Computed values

According to r2SCAN, Sc₃Cu₂Au (P4/mmm, No. 123) has a states at the Fermi level per eV per atom of its element (Sc 3d) of 0.76, a states at the Fermi level per eV per atom of its element (Cu 3d) of 0.11 and a states at the Fermi level per eV per atom of its element (Au 5d) of 0.084.
According to r2SCAN+rVV10, Cu₂MnAlTe₄ (I4̄2m, No. 121) has a volume of 27.2 Å³/atom.
At the r2SCAN level, CuTi₂O₂(PO₄)₂(102̄) surface (P2₁/c, No. 14) (outermost layer O, subsurface Ti) shows an empty surface states below conduction bottom of 0.25 eV and a tensile surface stress averaged over directions of 3.2 N/m.
At the r2SCAN level, TaWCrMn (F4̄3m, No. 216) shows a formation energy of 0.05 eV/atom.
At the r2SCAN level, Zr6AgAl (I4/mmm) shows a shear modulus of 28.1 GPa, a Young's modulus of 76.8 GPa, a Poisson ratio of 0.37, a density of 6.51 g/cm³, a hydrostatic bulk modulus of 93.4 GPa and a universal anisotropy index of 8.1.
According to r2SCAN, MnScInTe₃ (Pnma, No. 62) has a Curie Weiss temperature of -812 K.
At the r2SCAN+rVV10 level, Rb3SiS3 (C2/m) shows a mean Bader basin volume (Rb) of 28.6 Å³, a mean Bader basin volume (Si) of 9.4 Å³ and a mean Bader basin volume (S) of 37.4 Å³.
According to GW (G0W0@HSE06), Zn₂SnSiP₄ (I4̄, No. 82) has a calculated band gap of 2.20 eV.
At the r2SCAN+rVV10 level, a-(SiO₂)₀.₇₉₅(B₂O₃)₀.₁₅₁(Li₂O)₀.₀₅₄ (remark: a learned potential made the glass; the cells have voids) shows a longitudinal speed of sound of 5.27 km/s and a transverse speed of sound of 3.16 km/s.
According to CAM-B3LYP, Li₂In₂SiSe₆ (Cc, No. 9) (geometry from r2SCAN plus rVV10 nonlocal correlation) has a calculated least direct gap of 5.05 eV. In experiments on it, the band gap is 2.54 eV (powder).
At the DD-RSH-CAM level, CdI2-type SiS₂ (at p = 3 GPa) shows a calculated smallest direct gap of 3.005 eV.
At the r2SCAN+SOC level, Hf6C3N (C2) shows a density of states within about 0.2 eV of the Fermi level of 0.380 states/eV per atom.